[PET-MAD-S 1.6 (machine-learned potential)] monoclinic AsCsF₄ (C2, No. 5), (100) slab, film thickness 19.0 Å: surface formation energy = 0.11 J/m²
[DFT-HSE06] tetragonal BaCuFeGdO₅ (P4mm, No. 99): computed VBM–CBM gap = 2.69 eV
[DFT-PBEsol] rhombohedral AlB₃N₃Sb (R3m, No. 160) (remark: without LO-TO splitting): top zone-centre optical mode = 1208 cm^-1
[DFT-HSE06] hexagonal GaS₂Sc (P6₃/mmc, No. 194): computed VBM–CBM gap = 0.99 eV
[DFT-r2SCAN] orthorhombic C₅Y₄ (Pbam, No. 55), (010) slab, top layer half a plane of Y, then C and Y and, on the other side, top layer half a plane of Y, then C: average surface energy of the two slab faces = 1.83 J/m², mean tensile surface stress averaged over in-plane directions = 0.3 N/m
[r2SCAN+rVV10] orthorhombic SbTe₃Y₄ (Cmmm, No. 65): elastic constant C11 = 108 GPa, elastic constant C12 = 15.9 GPa, elastic constant C13 = 74.9 GPa, elastic constant C22 = 164 GPa, elastic constant C23 = 17.2 GPa, elastic constant C33 = 109 GPa
[DFT-r2SCAN] tetragonal AgCu₂S₄Ta (P4̄2m, No. 111): largest electro-optic tensor element rij = 0.44 pm/V, maximum electro-optic figure of merit n³r = 5.69 pm/V, largest n³r divided by the dielectric constant along the field = 1.08 pm/V
[optB88-vdW] tetragonal MgPt₂SrTi (I4̄m2, No. 119): density of states N(E) averaged over approximately EF ± 0.4 eV = 0.908 states/eV per atom
[DFT-r2SCAN] trigonal Al₂CaGa₂Sr (P3̄m1, No. 164): ηQ(Ga) = 0.00, modulus of the gallium nuclear quadrupole coupling e²Qq/h = 27.3 MHz, highest Ga NQR frequency = 13.6 MHz, main component Vzz of the EFG tensor at Al = 2.56 ×10²¹ V/m², ηQ(Al) = 0.00, modulus of the aluminum nuclear quadrupole coupling e²Qq/h = 9.07 MHz
[DFT-PBEsol] rhombohedral RbRhSe₂ (R3m, No. 160): elastic Debye temperature θD = 255.0 K
[DFT-r2SCAN] YMg2Pd5 (I4/mmm): shear modulus G = 50.4 GPa, Young's modulus of elasticity = 133 GPa, transverse contraction ratio = 0.32, mass density = 8.45 g/cc, hydrostatic bulk modulus = 120 GPa, universal anisotropy = 0.58
[DFT-PBEsol] Ba4AgAuO6 (Cmcm), at 20 GPa: mean atomic volume = 14.9 Å³/atom; vs experiment: Ba4AgAuO6 (Cmcm) at ambient pressure: volume 18.22 Å³/atom (diffraction)
[DFT-r2SCAN] tetragonal Au₃Ga₄InLa₂ (P4̄m2, No. 115): shear modulus G = 39.7 GPa, Young's modulus of elasticity = 104 GPa, transverse contraction ratio = 0.31, mass density = 9.84 g/cc, hydrostatic bulk modulus = 93.6 GPa, universal anisotropy = 0.42
[DFT-r2SCAN] tetragonal HfSnZr (P4/nmm, No. 129): N(EF) with SOC = 0.67 per eV per atom
[DFT-r2SCAN] tetragonal Bi₂GdIO₄ (P4/mmm, No. 123), absolute temperature 300 K: lattice thermal conductivity = 5.9 W/(m K), lattice thermal conductivity κl in the absence of isotopic disorder = 5.9 W/(m K), lattice thermal conductivity at a grain size of 100 nm = 4.3 W/(m K), lattice thermal diffusivity αL = 3.1 mm²/s, volumetric heat capacity at constant volume = 1.92 MJ/(m³ K), heat-capacity-weighted mean anharmonic linewidth relative to frequency (%) = 3.0
[DFT-r2SCAN] γ-N₅P₃ (Imm2, No. 44), absolute temperature 300 K: a-axis lattice thermal conductivity = 190 W/(m K), LTC along the b-axis = 44 W/(m K), lattice thermal conductivity along [001] = 31 W/(m K)
[DFT-HSE06] monoclinic AgAsKRb (P2₁/m, No. 11): average distance d_avg from As to the 2 nearest atoms = 2.548 angstrom
[DFT-PBEsol] kotulskite (PdTe) (P63/mmc), (21-30) surface: surface formation energy = 0.63 J/m²
[r2SCAN+rVV10] orthorhombic Ba₂GeSe₅Sn (Cmc2₁, No. 36): Ge 4s-band center vs. EF (occupied states) = -9.38 eV, electron occupation of the 4p subshell per germanium atom = 2.2, electron occupation of the 4p subshell per selenium atom = 4.8, Se 4p-band center vs. EF (occupied states) = -2.50 eV
[vdW-DF2] orthorhombic AtNZr (Pmmn, No. 59): lowest optical phonon frequency at Γ (imaginary shown as negative) = 28.51 cm^-1
[r2SCAN + SOC] BaZrGe2O7 (C2), holes: Seebeck coefficient at 600 K and a carrier concentration of 1e+18 cm⁻³ = 785 μV K⁻¹, Seebeck coefficient at 600 K and a carrier concentration of 1e+19 cm⁻³ = 587 μV K⁻¹, Seebeck coefficient at 600 K and a carrier concentration of 1e+20 cm⁻³ = 389 μV K⁻¹, Seebeck coefficient at 600 K and a carrier concentration of 1e+21 cm⁻³ = 198 μV K⁻¹
[DFT-r2SCAN] La2In3Sn3 (Pmmm): PDOS(EF) of lanthanum 5d orbitals per eV per atom of La = 0.46, PDOS(EF) of lanthanum 4f orbitals per eV per atom of La = 0.15, PDOS(EF) of indium 5s orbitals per eV per atom of In = 0.12, PDOS(EF) of indium 5p orbitals per eV per atom of In = 0.32, PDOS(EF) of tin 5s orbitals per eV per atom of Sn = 0.063, PDOS(EF) of tin 5p orbitals per eV per atom of Sn = 0.37
[HSE06 + SOC] monoclinic Hg₃Se₂Te (Cc, No. 9): S_undoped(300 K) = -68 μV K⁻¹, S_undoped(600 K) = -60 μV K⁻¹, S_undoped(900 K) = -54 μV K⁻¹
[DFT-r2SCAN] LaNi2Ga3 (Cmcm): unscreened Drude plasma energy = 3.24 eV, lowest of the three principal unscreened plasma energies = 2.94 eV, energy of the lowest plasmon mode = 14.13 eV, solar absorptivity of the opaque material = 44 %, T_lum (film thickness 10 nm) = 23 %, bandwidth of hyperbolic dispersion = 0.00 eV
[DFT-r2SCAN] rhombohedral BaIn₂Mg₂Sr₂ (R3̄m, No. 166): λ at the reflectance dip = 460 nm, reflectivity at the dip = 46 %
[SevenNet-0+D3(BJ) (machine-learned potential)] ZrS2I2 (P-1): ΔHf = -1.19 eV/atom
[DFT-r2SCAN] MgRuAl (Pmmm) (remark: without LO-TO splitting): top zone-centre optical mode = 396 cm^-1
[DFT-r2SCAN] tetragonal AgCrPd₆ (P4/mmm, No. 123): electron occupation of the 3d subshell per chromium atom = 4.8, Cr 3d-band center vs. EF (occupied states) = -1.84 eV, electron occupation of the 4d subshell per palladium atom = 9.3, Pd 4d-band center vs. EF (occupied states) = -2.54 eV, electron occupation of the 4d subshell per silver atom = 9.8, Ag 4d-band center vs. EF (occupied states) = -4.26 eV
[DFT-HSE06] Ti2NbVO8 (P2/m), +1.5% biaxial strain in the (001) plane: largest local spin magnetic moment μ_spin = 1.823 μ_B
[DFT-HSE06] Li3La3Bi4 (I-43d): computed minimum direct energy gap = 0.57 eV
[HSE06 + SOC] TlBF4 (Pnma), electrons: Seebeck coefficient at 900 K and a carrier concentration of 1e+18 cm⁻³ = -698 μV K⁻¹, Seebeck coefficient at 900 K and a carrier concentration of 1e+19 cm⁻³ = -500 μV K⁻¹, Seebeck coefficient at 900 K and a carrier concentration of 1e+20 cm⁻³ = -305 μV K⁻¹, Seebeck coefficient at 900 K and a carrier concentration of 1e+21 cm⁻³ = -127 μV K⁻¹
[r2SCAN+rVV10] Sr12P5N2 (C2/m): elastic constant C46 = 2.7 GPa